DFT results

* BiCo₂MgO₆ [R3], -3% biaxial strain in the (0001) plane: PBEsol+DMFT linear specific heat coefficient γ 12.76 mJ/(mol K²)
* BiSnAs₂ [R3m]: r2SCAN+rVV10 energy above the convex hull 117 meV atom⁻¹, cohesive energy per atom 2.99 eV atom⁻¹, density of states at the Fermi level 0.51 per eV per atom, unenhanced Sommerfeld coefficient γ 4.80 mJ/(mol K²), calculated density 7.43 g/cm3, formation energy with SOC 0.073 eV atom⁻¹
* Sc₂Ti₂CBi₂ [I4/mmm]: PBEsol+DMFT linear specific heat coefficient γ 10.892 mJ/(mol K²)
* Al₂Rh₃Sc [P3̄m1]: r²SCAN energy above the convex hull 6 meV atom⁻¹, cohesive energy per atom 5.75 eV atom⁻¹, density of states at the Fermi level 0.17 per eV per atom, unenhanced Sommerfeld coefficient γ 2.34 mJ/(mol K²), calculated density 7.92 g/cm3
* YOF [Pbca]: r²SCAN isochoric heat capacity CV at T = 50 K 7.5 J/(mol K), isochoric heat capacity CV at T = 100 K 26.1 J/(mol K), isochoric heat capacity CV at T = 200 K 51.0 J/(mol K), isochoric heat capacity CV at T = 298 K 61.8 J/(mol K), isochoric heat capacity CV at T = 600 K 71.1 J/(mol K), isochoric heat capacity CV at T = 1000 K 73.5 J/(mol K)
* RuBa₂LiO₆ [Fm3̄m]: PBEsol+DMFT linear specific heat coefficient γ 20.42 mJ/(mol K²)
* silver molybdate (Ag2MoO4) [Fd3̄m]: r2SCAN, harmonic, at constant volume lattice specific heat at 298 K in the harmonic approximation (r2SCAN) 142.8 J/(mol K) [measured: heat capacity 146.2 J/(mol K) (298.15 K, low-temperature calorimetry)]
* hexagonal gallium telluride (GaTe) [P6₃/mmc]: r2SCAN+rVV10 isochoric heat capacity CV at T = 50 K 20.8 J/(mol K), isochoric heat capacity CV at T = 100 K 36.0 J/(mol K), isochoric heat capacity CV at T = 200 K 45.4 J/(mol K), isochoric heat capacity CV at T = 298 K 47.8 J/(mol K), isochoric heat capacity CV at T = 600 K 49.4 J/(mol K), isochoric heat capacity CV at T = 1000 K 49.6 J/(mol K) [measured: GaTe (C2/m): heat capacity 49.4 J/(mol K) (298 K)]
* VZrP [I4/mmm]: PBEsol+DMFT linear specific heat coefficient γ 5.427 mJ/(mol K²)
* TaMo2S5Se [P3m1]: PBEsol+DMFT linear specific heat coefficient γ 6.372 mJ/(mol K²)
* C₄H₆CdClN₂O₄P [P1̄]: r2SCAN+rVV10 isochoric heat capacity CV at T = 50 K 49 J/(mol K), isochoric heat capacity CV at T = 100 K 108 J/(mol K), isochoric heat capacity CV at T = 200 K 175 J/(mol K), isochoric heat capacity CV at T = 298 K 226 J/(mol K), isochoric heat capacity CV at T = 600 K 331 J/(mol K), isochoric heat capacity CV at T = 1000 K 391 J/(mol K)
* orthorhombic yttrium chromite (YCrO3): r2SCAN+U isochoric heat capacity CV at T = 50 K 9.0 J/(mol K), isochoric heat capacity CV at T = 100 K 32.0 J/(mol K), isochoric heat capacity CV at T = 200 K 72.5 J/(mol K), isochoric heat capacity CV at T = 298 K 94.5 J/(mol K), isochoric heat capacity CV at T = 600 K 115.5 J/(mol K), isochoric heat capacity CV at T = 1000 K 121.5 J/(mol K)